When monoclinic Li₂WO₆Te in P2₁/c, No. 14 is calculated with HSE06+D3, the computed band-gap energy is 4.82 eV.

We ran SCAN on hcp Nb in P6₃/mmc, No. 194 and found that its computed band-gap energy is 0.00 eV. Experiment gives Nb (phase not stated) a band gap of 0 eV (a metal, no gap).

When tetragonal AlZn₂Au₂MgSc₂ in P4̄m2, No. 115 is calculated with r²SCAN, the computed band-gap energy is 0.00 eV.

When rhombohedral Zn₄CdSeTe₄ in R3m, No. 160 is calculated with TASK, the computed band-gap energy is 1.57 eV.

When Cs2AgInCl6 double perovskite in Fm-3m (on the r2SCAN+rVV10 structure) is calculated with LC-ωPBE, the computed band-gap energy is 7.46 eV.

We ran HSE06+D3 on tetragonal CTe₂ in P4₂/mnm, No. 136 (remark: doubtful: two programs disagree under rVV10) and found that its computed band-gap energy is 1.67 eV.

When trigonal BiBaPO₆ in P312, No. 149 is calculated with CAM-B3LYP, the computed band-gap energy is 5.86 eV.

When orthorhombic ZrSe₂ in Pca2₁, No. 29 is calculated with r²SCAN0, the computed band-gap energy is 2.10 eV. In experiments on ZrSe2 (P-3m1), the band gap is 1.12 eV (single crystal, optical absorption).

When trigonal FeAcTeO₆ in P3̄1c, No. 163 is calculated with HSE06, the computed band-gap energy is 3.74 eV.

When monoclinic ZnCdMg₂S₄ in Cm, No. 8 is calculated with HSE06, the computed band-gap energy is 3.40 eV.

We ran r²SCAN with spin-orbit coupling on orthorhombic NbCuK₂S₄ in Fddd, No. 70 (geometry: r2SCAN-rVV10) and found that its computed band-gap energy is 2.20 eV.

When monoclinic CrGa₂BiO₆ in C2/c, No. 15 is calculated with HSE06, the computed band-gap energy is 3.70 eV.

When Tl2MgSiS4 in I-42m is calculated with vdW-DF-C09, the computed band-gap energy is 0.75 eV.

We ran PBEsol on cubic CrNaF₆ in Fm3̄m, No. 225 and found that its computed band-gap energy is 0.00 eV.

When tetragonal LaCaTe₂ in P4/mmm, No. 123 is calculated with HSE12, the computed band-gap energy is 0.00 eV.

We ran LDA (VWN) on trigonal Al₄CuAg₂Pt in P3m1, No. 156 and found that its computed band-gap energy is 0.00 eV.

We ran SCAN0 on cubic NbFeBa₂O₆ in Fm3̄m, No. 225 (remark: not the ground state) and found that its computed band-gap energy is 3.93 eV.

When CuGaAl2 in Cmcm is calculated with HSE06, the computed band-gap energy is 0.00 eV.

We ran r²SCAN+D3(BJ) on rhombohedral ScSiS₃ in R3̄, No. 148 and found that its computed band-gap energy is 1.42 eV.

When triclinic SnSO₄ in P1̄, No. 2 is calculated with HSE06, the computed band-gap energy is 4.90 eV.

When Cd2TeSe in P-4m2 is calculated with HSE06, the computed band-gap energy is 1.36 eV.

We ran HSE06 on C14H10O4 in P2/c and found that its computed band-gap energy is 3.25 eV.

When rock-salt CsI is calculated with HSE06, the computed band-gap energy is 4.99 eV. Experimentally, CsI (Pm-3m) has a band gap of 6.37 eV.

When rhombohedral Pm₃CeCs₃S₈ in R3̄m, No. 166 is calculated with HSE06 (remark: 4f levels left out), the computed band-gap energy is 2.48 eV.

We ran PBEsol on cubic GaNb₆Ge in Pm3̄, No. 200 and found that its computed band-gap energy is 0.00 eV.

We ran r²SCANh on orthorhombic TiCdO₃ in Pmc2₁, No. 26 and found that its computed band-gap energy is 3.71 eV. Experimentally, TiCdO3 (phase not stated) has a band gap of 2.8 eV.

When orthorhombic Sr₅Sb₂As in Pnma, No. 62 is calculated with HSE06, the computed band-gap energy is 0.56 eV.

When monoclinic Cu₂ScHfSi₂ in P2₁/m, No. 11 (biaxially strained by -2.4% in the (100) plane) is calculated with PBEsol, the computed band-gap energy is 0.00 eV.

When La4GaTe3 in P2/c is calculated with HSE06, the computed band-gap energy is 0.00 eV.

When Y3Cu3Al2In in Amm2 is calculated with AM05, the computed band-gap energy is 0.00 eV.

We ran r²SCAN on hexagonal In₃Pt₂PdZr₃ in P6̄2m, No. 189 and found that its computed band-gap energy is 0.00 eV.

When trigonal Ga₂SbPAs₂ in P3m1, No. 156 (constrained to the Ga₂AlPAs₂ lattice) is calculated with r²SCAN+D4, the computed band-gap energy is 0.00 eV.